First-principles data

Q: What does r2SCAN give for Cd2TlNaO4 (I4/mmm)?
A: The mh (∥ ab) is 1.6 mₑ and the m*h,∥c is 0.48 mₑ.

Q: What does r2SCAN+rVV10 with HSE06 band edges give for a gallium antisite on the indium site (Ga(In)) in GaInS3 (Cmc2_1)?
A: The E(2+/+) - E_VBM is 0.05 eV, the E_CBM - E(2+/+) is 2.72 eV, the E(+/0) - E_VBM is 0.25 eV and the E_CBM - E(+/0) is 2.52 eV.

Q: What does r2SCAN+U give for WBaF7 (P2_1/c)?
A: The convex hull distance ΔE_hull is 89 meV per atom and the density is 5.45 g/cm³.

Task: estimate the r2SCAN+rVV10 result for Sr5Sb3F (I4/mcm).
Answer: minimum strontium–fluorine bond distance d_min 2.47 Å and minimum strontium–antimony bond distance d_min 3.22 Å

Task: estimate the r2SCAN result for PtPd2Cs2Se4 (Fmmm) (biaxially strained by +0.75% in the (010) plane).
Answer: volume 29.9 Å³/atom

Q: What does r2SCAN give for Zr3Sc (P6_3/mmc)?
A: The shear modulus of elasticity is 46.6 GPa, the Young's modulus (Y) is 118 GPa, the Poisson ratio is 0.27, the density is 5.61 g/cm³, the bulk modulus is 85.2 GPa and the AU is 0.11.

Task: estimate the r2SCAN result for Ga6InN4As3 (R3m) (biaxially strained by -0.5% in the (0001) plane).
Answer: strain perpendicular to the (0001) plane 0.267 %

Task: estimate the r2SCAN result for Co2PdPtSi2 (P4mm).
Answer: Co-3d N(EF) per eV per Co atom 1.35, Pd-4d N(EF) per eV per Pd atom 0.26, Pt-5d N(EF) per eV per Pt atom 0.29 and Si-3p N(EF) per eV per Si atom 0.14

Q: What does r2SCAN+rVV10 with HSE06 band edges give for an YZn(100) contact to ZrGeO4(001) (remark: this method failed a lab check: a barrier's change between two metals on one substrate)?
A: The Schottky barrier to the conduction band is 0.816 eV and the Schottky barrier to the valence band is 5.01 eV.

Q: What does vdW-DF2 give for rock-salt niobium monocarbide?
A: The c33 is 548 GPa, the c44 is 153 GPa and the c66 is 153 GPa.
In the lab, it shows a C44 of 150 GPa (rock salt, single crystal).

Task: estimate the r2SCAN+rVV10 result for Tl2Se2S (Cmc21).
Answer: E_f -0.24 eV atom⁻¹

Task: estimate the r2SCAN+rVV10 result for amorphous Si95B5 oxide (remark: a learned potential made the glass).
Answer: density 2.239 g/cm³, Young's modulus (Y) 64.511 GPa, average cation CN 3.951, mean bond length 1.611 Å and E_form -2.948 eV atom⁻¹

Q: What does r2SCAN with HSE06 band edges give for an aluminum substitutional on hafnium (Al(Hf)) in Hf3SiO8 (I-42m) (4d position, fractional coordinates 0, 0.5, 0.25)?
A: The zero-phonon line energy E_ZPL for capture of an electron by the defect with charge 0 is 5.34 eV, the lattice relaxation energy for electron capture by the 0 charge state is 1.37 eV, the mean phonon energy Eph for capture of an electron by the 0 charge state is 52 meV, the lower bound to the Huang-Rhys S factor for electron capture at a centre in charge state 0 is 26.2, the classical activation energy for non-radiative electron capture by a centre of charge 0 is 2.87 eV and the emission peak energy for radiative electron capture in charge state 0 is 3.97 eV.

Task: estimate the r2SCAN+U result for PuNaKBr6 (P-31c).
Answer: average K Bader charge 0.87 e, average Na Bader charge 0.88 e, average Pu Bader charge 2.13 e and average Br Bader charge -0.65 e

Task: estimate the r2SCAN+rVV10 shifted to the HSE06 gap result for HgI2Cl (P1).
Answer: refractive index n for 589 nm light polarised at 19° to the c axis 1.99, n (λ = 589 nm, E at 36° to b) 2.37 and 589 nm refractive index along an indicatrix axis inclined at 46° to a 3.11

Task: estimate the r2SCAN result for InRbGeCl6 (F-43m).
Answer: E_f -1.31 eV atom⁻¹

Task: estimate the HSE06 result for GaBa4ON3 (Pbca).
Answer: theoretical E_gap 2.20 eV

Task: estimate the r2SCAN+rVV10 result for zinc phosphorus trisulfide (Zn2P2S6) (R-3) (at a temperature of 300 K).
Answer: phonon frequency at which cumulative κ_lat reaches 50% of the total 38 cm^-1 and phonon frequency at which cumulative κ_lat reaches 90% of the total 119 cm^-1

Task: estimate the r2SCAN result for MnCuAsS4 (Imma) (at a temperature of 300 K) (remark: metallic, and in good metals electrons carry most of the heat; the lattice part leaves out scattering by electrons, so may be too high).
Answer: lattice thermal conductivity along the a axis within a single 100 nm grain 2.5 W/mK, lattice thermal conductivity κL of an individual 100 nm crystallite along the b axis 1.9 W/mK and grain-interior phonon thermal conductivity parallel to c at 100 nm grain size 2.1 W/mK

Q: What does AM05 give for alpha-lithia?
A: The G (polycrystalline average) is 69.3 GPa, the E_iso is 161 GPa, the aggregate Poisson's ratio is 0.163, the c11 is 204 GPa, the c12 is 17.7 GPa and the c13 is 17.7 GPa.
Measurements on Li2O (Fm-3m) find a Young's modulus of 140 GPa (ceramic), a C11 of 202 GPa (300 K, inelastic neutron scattering) and a C12 of 21.5 GPa (300 K, inelastic neutron scattering).

Task: estimate the r2SCAN+rVV10 result for PtSe2Cl2 (C2/m).
Answer: monolayer electron affinity 5.60 eV, monolayer thickness between outermost atomic centers 4.36 Å, repeat distance per layer in the bulk 6.56 Å and shortest distance between atoms in adjacent layers 3.50 Å

Q: What does r2SCAN with HSE06 band edges give for Nb3In on CdZnTe2(110) (remark: this method failed its lab check)?
A: The Schottky barrier to the conduction band is 0.58 eV and the Schottky barrier to the valence band is 0.90 eV.

Q: What does PBEsol give for Cu2Sc2Ba3O5Te2 (I4/mmm)?
A: The wavenumber of the lowest-lying optical phonon at the Brillouin zone centre (negative if imaginary) is -25.58 cm^-1.

Q: What does PBEsol give for GaSnAgF6 (P3) (ε_biax = +3% in the (0001) plane, all other strains zero)?
A: The theoretical E_gap is 3.29 eV.